[r2SCAN+rVV10 with HSE06 band edges] Ti(0001) on Ga2O3(100) (β-gallia structure) (remark: the interface didn't stay intact): n-type Schottky barrier = 0.33 eV
[r2SCAN+rVV10] Rb2PbPuS4 (space group P2/m): abs(m_spin) on Pu (SOC) = 3.85 μB
[r2SCAN with HSE06 band edges] ZnInGaO4 (space group R3m, no. 160), vanadium on the Ga site, in the growth that favours it most: defect formation energy of the +2 charge state for E_F at the valence band edge = -3.67 eV
[r2SCAN+rVV10] Cs2PoI6 (space group Fm-3m, no. 225): modulus of rigidity = 7.2 GPa, elastic modulus (E) = 18.4 GPa, transverse contraction ratio = 0.27, mass density = 5.02 g cm⁻³, inverse volume compressibility = 13.6 GPa, universal anisotropy factor A_U = 0.50
[r²SCAN] Hf2ZrGeO8 (space group I-42m, no. 121): electric field gradient V_zz at Hf = 25.4 ×10²¹ V/m², EFG asymmetry parameter η at the Hf site = 0.00, modulus of the hafnium nuclear quadrupole coupling e²Qq/h = 2070 MHz, max. NQR freq. (Hf) = 444 MHz, electric field gradient V_zz at Zr = -7.41 ×10²¹ V/m², EFG asymmetry parameter η at the Zr site = 0.00
[r2SCAN+rVV10] Sr5Ge2Sb2 (space group Cmce, no. 64): magnetic moment = 0.00 Bohr magnetons per atom
[r²SCAN] SrAu2Al5 (space group Immm, no. 71): ε_2^inter(3 eV) = 19, ε_2^inter(5 eV) = 4.0
[HSE] Zr2CrMnCo2 (space group Cmcm, no. 63), +1.5% biaxial strain in the (100) plane (remark: doubtful: it relaxed to a cell whose proportions differ from the given one's by over 8%): magnetic moment = 1.52 Bohr magnetons per atom
[r2SCAN+rVV10] Na2USnSe4 (space group P2/m, no. 10): electron effective mass m_n* (density of states) = 7.7 m₀, effective density of states in the conduction band at 300 K = 5.3e+20 per cm³, energy difference from the first conduction band to the next with the same spin = 0.13 eV, valence-band hole effective mass = 1.9 m₀, density of states effective mass of holes = 5.0 m₀, N_V (300 K) = 2.8e+20 per cm³
[r2SCAN+rVV10] C22H28I4N4O2PtS2 (space group P-1): N 2p orbital occupancy per atom = 3.4, barycentre of the filled part of the N 2p band referenced to the valence band edge E_v = -6.37 eV, H 1s orbital occupancy per atom = 0.7, barycentre of the filled part of the H 1s band referenced to the valence band edge E_v = -5.85 eV, Pt 5d orbital occupancy per atom = 8.8, barycentre of the filled part of the Pt 5d band referenced to the valence band edge E_v = -2.27 eV
[r²SCAN] phenacite-type Ge3N4, at 600 K: median speed of heat-carrying phonons along the highest-κ direction = 3.2 km s⁻¹, median relaxation time of heat-carrying phonons along the highest-κ direction = 9.0 ps
[DD-RSH-CAM] Pb3ZrTi2O9 (space group Cm), Ti on Zr's site: (0/4+) charge transition level above the VBM = 0.47 eV, (0/4+) charge transition level below the CBM = 3.53 eV, (−/0) charge transition level above the VBM = 3.61 eV, (−/0) charge transition level below the CBM = 0.39 eV
[r2SCAN+U] Sr3ZnCoO6 (space group C2/c), at 600 K: lattice thermal conductivity κ_L = 2.1 W/m·K, lattice contribution to thermal conductivity in the isotopically pure limit = 2.1 W/m·K, phonon thermal conductivity κ_ph in grains of size 100 nm = 1.9 W/m·K, thermal diffusivity of the lattice = 0.70 mm²/s, volumetric specific heat at constant volume = 3.05 MJ/(m³ K), heat-capacity-weighted anharmonic linewidth (% of frequency) = 6.9
[r²SCAN] Rh4PdPt8 (space group C2/m, no. 12): magnetization = 0.41 T, spin polarization ratio at the Fermi level = 12 %
[r2SCAN with HSE06 band edges] Sr3SbBO3 (space group P63/mmc), O on Sb's site, in the growth that favours it most: defect formation energy of the +1 charge state for E_F at the valence band edge = 1.26 eV, defect formation energy of the 0 charge state for E_F at the valence band edge = 2.69 eV, defect formation energy of the -1 charge state for E_F at the valence band edge = 4.98 eV, defect formation energy of the -2 charge state for E_F at the valence band edge = 8.04 eV
[HSE] amorphous Ta2O5, Cu on Ta's site, mean over sites (remark: this method missed its lab check; a learned potential made the glass; only 3 of 6 sites gave a value): vertical level position in the gap measured from E_V, charge change 0 to -1 = 3.71 eV, vertical charge transition level below the CBM, charge 0 to -1 = 1.22 eV, vertical level position in the gap measured from E_V, charge change -2 to -1 = 0.19 eV, vertical charge transition level below the CBM, charge -2 to -1 = 4.73 eV
[HSE06 with spin–orbit coupling] Cu2InAlS4 (space group I-42m): undoped a-axis Seebeck coefficient at 900 K = -616 μV/K, Seebeck coefficient along c at zero doping and T = 900 K = -602 μV/K
[r²SCAN] La2Mn2Ni15 (space group R-3m, no. 166): average La Bader charge = 1.46 e, average Mn Bader charge = 0.62 e, average Ni Bader charge = -0.28 e
[r2SCAN+rVV10] tetragonal ZnSnAs2(110)/tetragonal CuGaTe2(110) heterojunction (remark: not checked against measurements): valence band offset (ZnSnAs2 relative to CuGaTe2) = -0.31 eV, conduction band offset (ZnSnAs2 relative to CuGaTe2) = -0.64 eV
[HSE06 with spin–orbit coupling] BaSn3Te4 (space group Cmmm, no. 65): 300 K conductivity-to-relaxation-time ratio (undoped) = 0.00018 ×10¹⁸ per Ω m s, 600 K conductivity-to-relaxation-time ratio (undoped) = 0.033 ×10¹⁸ per Ω m s, 900 K conductivity-to-relaxation-time ratio (undoped) = 0.31 ×10¹⁸ per Ω m s
[HSE] HfAl2 (space group Cmmm, no. 65) (remark: without LO-TO splitting): highest optical phonon frequency at Γ = 329 cm^-1
[r²SCAN] Ca2InNbO6 (space group P21/c, no. 14), at 600 K: a-axis lattice thermal conductivity = 2.6 W/m·K, κ_lat (b axis) = 2.5 W/m·K, κ_ph ∥ c = 2.7 W/m·K
[r²SCAN] NpCu5Al7 (space group Imm2): computed energy gap including spin-orbit interaction = 0.00 eV
[r²SCAN] Ti3Ir3Al2 (space group R3m, no. 160): average Ti Bader charge = 1.24 e, average Ir Bader charge = -2.47 e, average Al Bader charge = 1.84 e
[r²SCAN] AgSnTeO6 (space group C2/c, no. 15), at 600 K: frequency at 50% cumulative lattice thermal conductivity = 58 cm^-1, frequency at 90% cumulative lattice thermal conductivity = 167 cm^-1
[r²SCAN] BaHf(BO3)2 (space group R-3c, no. 167): cell volume per atom = 13.0 Å3/atom [experimental value: BaHf(BO3)2 (R3c): volume 13.00 Å³/atom (295 K, diffraction)]
[r²SCAN] monoclinic ZrO2 (space group P21/c, no. 14), O vacancy defect (Vac_O) (remark: at or just beyond a band edge in HSE06): (2−/−) charge transition level above the VBM = 4.40 eV
[r2SCAN+rVV10] CaAu2AgZn2 (space group P-3m1): cell volume per atom = 18.7 Å3/atom
[r²SCAN] HfAgSi (space group P-6m2): CIELAB lightness L* = 76, a* value = 1, CIELAB b* (+ yellow, − blue) = 1, chroma in the CIE L*a*b* colour space = 2
[r2SCAN+rVV10] Ag(001) in contact with LiYF4(101) (remark: this method failed a lab check: a work of adhesion's change between two substrates): W_sep = 0.40 J/m², work of adhesion (lesser of the work of separation and twice the metal surface energy) = 0.40 J/m², contact angle θ = 134 deg
[HSE] Zr3V3Ir2 (space group Pmm2): ΔH_f = -0.36 eV per atom
[r²SCAN] HfZrMnCo (space group P4mm, no. 99): computed bandgap = 0.00 eV